DFT results

Task: estimate the r²SCAN, quasi-harmonic to first order, at constant pressure, with the electrons' part, if any result for PrAgSn (P6$_{3}$mc).
Answer: heat capacity at constant pressure at 300 K by r2SCAN 75.3 J/(mol K)

Q: What does r²SCAN, quasi-harmonic to first order, at constant pressure give for BeAl$_{2}$S$_{4}$ (I-42m)?
A: The heat capacity at constant pressure at 300 K by r2SCAN is 141.4 J/(mol K).

Q: What does r²SCAN, quasi-harmonic to first order, at constant pressure, with the electrons' part, if any give for Ta$_{8}$Ni$_{8}$GeSi$_{7}$ (Pm)?
A: The heat capacity at constant pressure at 300 K by r2SCAN is 547 J/(mol K).

Q: What does r²SCAN, quasi-harmonic to first order, at constant pressure, with the electrons' part, if any give for full-Heusler TmNi2Sn?
A: The heat capacity at constant pressure at 300 K by r2SCAN is 102.4 J/(mol K).

Task: estimate the r²SCAN+rVV10, quasi-harmonic to first order, at constant pressure, with the electrons' part, if any result for K$_{3}$BaSbTe (Pmma).
Answer: heat capacity at constant pressure at 300 K by r2SCAN 154.8 J/(mol K)

Measurements on AlTaO4 (C2/m) find a heat capacity of 97.08 J/(mol K) (polycrystal, 273 K, DSC).
Task: estimate the r²SCAN, quasi-harmonic to first order, at constant pressure result for aluminium tantalate (AlTaO4) (C2/m).
Answer: heat capacity at constant pressure at 300 K by r2SCAN 105.6 J/(mol K)

Task: estimate the r²SCAN, quasi-harmonic to first order, at constant pressure, with the electrons' part, if any result for filled skutterudite LaOs$_{4}$P$_{12}$.
Answer: heat capacity at constant pressure at 300 K by r2SCAN 367 J/(mol K)

Q: What does r²SCAN, quasi-harmonic to first order, at constant pressure, with the electrons' part, if any give for ScHfAl$_{3}$C$_{4}$ (P6$_{3}$mc)?
A: The heat capacity at constant pressure at 300 K by r2SCAN is 162.0 J/(mol K).